Compound  Symmetry  System  Functional  Remark  Result  expt.
CsCr3Se3  P63/m  -  r2SCAN  -  formation enthalpy -0.9 eV/atom  -
Sn(100) on top of MoC(10−10)  -  -  r2SCAN+rVV10  -  W_sep 2.13 J m-2; effective work of adhesion min(W_sep, 2γ_metal) 1.19 J m-2; contact angle 0 degrees; interfacial separation 2.12 Å  -
Bi2Te2S/In2Se3-tet van der Waals heterostructure  -  -  r2SCAN+rVV10  -  interface binding energy 13.06 meV Å⁻²; interlayer spacing 3.548 Å  -
monoclinic C4H4N4Cl2  No. 14  -  r2SCAN+rVV10  -  mean Bader effective charge Q_B of C 0.94 e; mean Bader effective charge Q_B of H 0.46 e; mean Bader effective charge Q_B of N -1.29 e; mean Bader effective charge Q_B of Cl -0.23 e  -
monoclinic Na3Sr2NpO6  No. 12  -  r2SCAN  -  mean atomic volume 15 Å3/atom  -
rhombohedral Cs2RbAmF6  No. 166  -  r2SCAN shifted to the HSE06 gap  -  ordinary refractive index at 589 nm 1.45; n (E ∥ c, λ = 589 nm) 1.44  -
Hf2ZrNi4P4  Pm  -  r2SCAN  -  Hf 5d PDOS at E_F (states/eV/Hf atom) 0.27; Zr 4d PDOS at E_F (states/eV/Zr atom) 0.29; Ni 3d PDOS at E_F (states/eV/Ni atom) 0.19; P 3p PDOS at E_F (states/eV/P atom) 0.068  -
α-K3NiO2  -  -  r2SCAN  -  convex hull distance ΔE_hull 0.0 meV per atom; cohesive energy 3.31 eV/atom; calculated density 2.77 g/cm^3  -
cubic MnIrCoPb  No. 216  constrained to the MnIrCoGe lattice  HSE06  -  single-crystal elastic constant C44 154.9 GPa; largest atomic spin magnetic moment 3.855 μB; Hill-averaged Poisson ratio 0.368; polycrystalline longitudinal sound velocity 5.289 km s⁻¹; v_t (polycrystal) 2.414 km s⁻¹; θ_D from the mean sound velocity 342.1 K  -
orthorhombic La2YAu2Zn2Si4  No. 71  -  r2SCAN  -  avg. Im ε_inter for λ from 800 to 2500 nm 23  -
monoclinic RbKAgBr3  No. 11  -  r2SCAN+rVV10 shifted to the HSE06 gap  -  refractive index n for 589 nm light polarised at 33° to the c axis 1.73; RI at 589 nm (vibration direction 21° from a) 1.75; index of refraction along b at a wavelength of 589 nm 1.75  -
ZnScCrO4  Imma  -  r2SCAN + spin-orbit coupling  -  orbital moment μ_L of Cr for b-axis magnetisation -0.025 μB; μ_orb of Cr (spins ∥ c) -0.025 μB  -
GaSe/PtSe2 van der Waals heterostructure  -  -  r2SCAN+rVV10 with HSE06 band edges  this method failed a lab check: barrier for holes  E_v(PtSe2) - E_v(GaSe) 0.548 eV  -
monoclinic In2AlCrSe6  No. 15  -  r2SCAN  -  calculated band gap E_g 0.8 eV  -
tetragonal Bi2O2Se  No. 139  -  BEEF-vdW  -  formation enthalpy -1.0 eV/atom  formation enthalpy -438 kJ/mol (at 298 K, from decomposition pressures)
orthorhombic SrCaZnSbP  No. 36  -  HSE06 + spin-orbit coupling  -  intrinsic a-axis conductivity normalised by the relaxation time τ at room temperature 2.6e-05 ×10¹⁸ per Ω m s; intrinsic a-axis conductivity normalised by the relaxation time τ at 600 K 0.025 ×10¹⁸ per Ω m s; intrinsic a-axis conductivity normalised by the relaxation time τ at 900 K 0.30 ×10¹⁸ per Ω m s; undoped conductivity σ along lattice vector b divided by scattering time τ at room temperature 5.5e-06 ×10¹⁸ per Ω m s; undoped conductivity σ along lattice vector b divided by scattering time τ at 600 K 0.0048 ×10¹⁸ per Ω m s; undoped conductivity σ along lattice vector b divided by scattering time τ at 900 K 0.055 ×10¹⁸ per Ω m s  -
tetragonal Y5Mg4In  No. 123  -  r2SCAN  -  mean Y Bader volume 22.5 Å³; mean Mg Bader volume 30.6 Å³; mean In Bader volume 39.0 Å³  -
cubic TaMo4C  No. 198  -  r2SCAN  -  net magnetic moment μ 0.0 μB per atom  -
orthorhombic RbCeNiS3  No. 63  -  r2SCAN+rVV10  -  convex hull distance ΔE_hull 28 meV per atom; cohesive energy 4.78 eV/atom; calculated density 4.27 g/cm^3  -
tetragonal ordered GaSb0.5P0.5  No. 115  antimony-121 Mössbauer spectra  r2SCAN+rVV10  -  Sb isomer shift δ (vs. InSb) 1.10 mm/s; Sb quadrupole coupling constant -2.05 mm/s; electric field gradient V_zz at Sb 4.67 ×10²¹ V/m²; η_Q(Sb) 0.00  -
LiBC4N4  P-43m  neutral N vacancy, N-rich  r2SCAN  -  defect formation enthalpy ΔH_f 5.8 eV  -
cubic BiPd6O8  No. 225  -  r2SCAN  -  DOS(E_F) (with SOC) 0.34 per eV per atom  -
Ca3Ag3Zn8  Immm  -  r2SCAN  -  B_0 65 GPa  -
monoclinic K2Tb2US6  No. 12  -  r2SCAN+rVV10  -  magnitude of the U spin magnetic moment with spin-orbit coupling, excluding 4f moments 1.80 μB  -